Calculated properties

| Crystal | Symmetry | System | Functional | Remark | Result | observed |
|---|---|---|---|---|---|---|
| cubic La3CoBi | #221 | - | r2SCAN+rVV10 | - | absorption of a small sphere in water (400 to 700 nm) 13 μm²/μm³; absorption of a small sphere in water (700 to 1350 nm) 7.5 μm²/μm³ | - |
| monoclinic Sr6Bi3IBr2 | #12 | +4.5% (001) biaxial strain, out-of-plane dimension fixed | MACE-MPA-0 (machine-learned potential) | - | energy relative to the unstrained cell 22.17 meV/atom; mean in-plane stress, positive in tension 1.786 GPa | - |
| Laves phase RbBi2 | - | - | r2SCAN+rVV10 | - | permittivity at 633 nm (ε1) -14; permittivity at 633 nm (ε2) 2.8 | - |
| tetragonal Ti3RhPt2 | #123 | - | HISS+SOC | - | density of states within about 0.2 eV of the Fermi level 0.622 states/eV per atom | - |
| monoclinic Nb6P2N | #12 | - | r²SCAN | - | unscreened plasma energy of free electrons 4.11 eV; least unscreened plasma energy over polarisations 3.86 eV; lowest plasmon 20.74 eV; sunlight absorbed by an opaque piece 40 %; daylight through a 10 nm film 18 %; width of hyperbolic range 0.00 eV | - |
| orthorhombic YTaN2O | #62 | (100) face, thickness t = 5.7 Å | HISS+SOC | - | surface ionization energy 5.66 eV | - |
| NiAs-type NbS | P63/mmc | - | r²SCAN | - | states at the Fermi level per eV per atom of its element (Nb 4d) 1.14; states at the Fermi level per eV per atom of its element (S 3p) 0.13 | - |
| monoclinic AgHgAsS3 | #9 | - | GW (G₀W₀@r2SCAN) | - | calculated least direct gap 2.18 eV; quasiparticle weight at valence top 0.75; quasiparticle weight at conduction bottom 0.78; calculated band gap with spin-orbit coupling 2.11 eV; calculated least direct gap with spin-orbit coupling 2.17 eV | band gap 1.9 eV (powder), optical gap 1.9 eV (at an unstated temperature) |
| NaSr4O4F | I4/m | (100) surface | GGA-PBEsol | - | surface energy 0.65 J/m² | - |
| Hf3Pd12Al | P4/mmm | - | r²SCAN | - | colour CIELAB (L*) 82; colour CIELAB (a*) -3; colour CIELAB (b*) -2; colour CIELAB (C*) 3 | - |
| GaVO3 | Cmcm | - | r2SCAN+U | - | energy above hull 74 meV/atom; density 5.55 g/cm³ | - |
| orthorhombic CaAl4S7 | #31 | electron self-trapping | r²SCAN | - | trapping energy 0.13 eV; level below conduction band 1.87 eV; distortion energy 1.74 eV | - |
| P213 CoSi(110) on P21/m TiS3(001) | - | - | r2SCAN+rVV10 with HSE06 band edges | this method failed a lab check: a barrier's change between two metals on one substrate | electron barrier 0.21 eV; hole barrier 0.87 eV | - |
| C6H4F8N2P4 | P-1 | - | r2SCAN+rVV10 | - | nearest neighbours (C–H) 1.08 Å; nearest neighbours (C–C) 1.39 Å; nearest neighbours (C–N) 1.44 Å; nearest neighbours (P–F) 1.59 Å | - |
| F-43m GaAs(111)B on R-3m SrUO4(01-12) | - | - | r2SCAN+rVV10 | - | work of separation 0.95 J/m²; shortest distance across 1.80 Å; interface dipole 0.54 eV | - |
| tetragonal BaAuGe3 | #107 | - | r²SCAN | - | states at the Fermi level per eV per atom of its element (Ba 5d) 0.14; states at the Fermi level per eV per atom of its element (Au 5d) 0.060; states at the Fermi level per eV per atom of its element (Ge 4s) 0.033; states at the Fermi level per eV per atom of its element (Ge 4p) 0.26 | - |